DFT results

crystal, space group, case, method, remark, result, experimental value
Sc2InN3, P-3m1, -, DFT-PBEsol, -, unit cell dimension a 3.217 Å; unit cell dimension c 7.766 Å; ρ 5.889 g/cm³; mean nearest-neighbour distance 2.246 Å, -
AuSiAs, R3m, -, DFT (r2SCAN), -, ΔHf -0.10 eV per atom, -
Cs2TlTaS4, Aem2, -, r²SCAN+rVV10, -, ρ 4.88 g/cm³; E_coh 4.34 eV per atom, -
MnGa4P5, I-4, -, DFT (r2SCAN), -, largest local moment 3.70 μB; net magnetization 0.23 T; magnitude of the spin polarisation of the Fermi-level density of states 100 %; energetic preference for ferromagnetism over the lowest-lying alternative ordering 67 meV per magnetic atom, -
rock-salt indium nitride, -, -, PET-OMAD-S (machine-learned potential), without LO-TO splitting, top zone-centre optical mode 296 cm⁻¹, "InN (F-43m): highest zone-centre phonon 457 cm⁻¹ (film, Raman scattering)"
Ga2InN3, I-4m2, -, PBEsol on HSE06 bands with spin–orbit coupling, -, "electron mobility (directional average, 300 K) 1988 cm² V⁻¹ s⁻¹; μe in the basal plane at 300 K 1942 cm² V⁻¹ s⁻¹; electron mobility along the c axis at 300 K 2080 cm² V⁻¹ s⁻¹; hole mobility μh at 300 K (averaged over directions) 99.69 cm² V⁻¹ s⁻¹; hole drift mobility μp (⊥ c, T = 300 K) 104.2 cm² V⁻¹ s⁻¹; hole mobility parallel to c at T = 300 K 90.62 cm² V⁻¹ s⁻¹", "Ga2InN3 (alloy, P63mc): electron mobility 30 cm²/(V s) (film, doped, 300 nm, 1.7e+19 carriers per cm³, in the basal plane, 295 K, Hall mobility, mid-infrared optical Hall effect), electron mobility 65 cm²/(V s) (film, doped, 300 nm, 1.7e+19 carriers per cm³, along c, 295 K, Hall mobility, mid-infrared optical Hall effect)"
AgBaF6, C2/m, -, DFT (r2SCAN), -, ρ 5.00 g/cm³; ΔE vs. competing phases -42 meV per atom; E_coh 3.52 eV per atom, -
NaCl-type thallium iodide, -, -, DFT-PBE, -, hole conductivity effective mass (directional harmonic mean) 0.423 m_0, -
Au, Fm-3m, +1.5% biaxial strain in the (110) plane, DFT (r2SCAN), doubtful, strain energy 2.934 meV per atom, -
NiSi3P4, I-42m, -1% biaxial strain in the (001) plane, PET-MAD-S 1.6+D3(BJ) (machine-learned potential), -, volume per atom 16.8 A^3/atom, unstrained NiSi3P4 (I-42m): volume 17.22 Å³/atom (diffraction)
corundum-type indium oxide, R-3c, -, r²SCAN+D3(BJ), -, static dielectric constant ε0 11.9, -
Mo3SnSe8, P-6m2, -, rev-vdW-DF2, -, computed energy band gap 0.00 eV, -
Ag4PbSeI4, P3m1, -, DFT (r2SCAN), -, ρ 6.11 g/cm³; E_coh 2.53 eV per atom, -
RbNi2Se3, R-3m, -, hybrid DFT (HSE06), -, computed smallest direct gap 1.08 eV, -
PdAgH2, R-3m, no spin, DFT (r2SCAN), -, ρ 8.87 g/cm³; E_coh 2.89 eV per atom; DOS at the Fermi level 0.131 per eV per atom, -
K2TlClF4, P4/mmm, -, hybrid DFT (HSE06), -, computed smallest direct gap 2.29 eV, -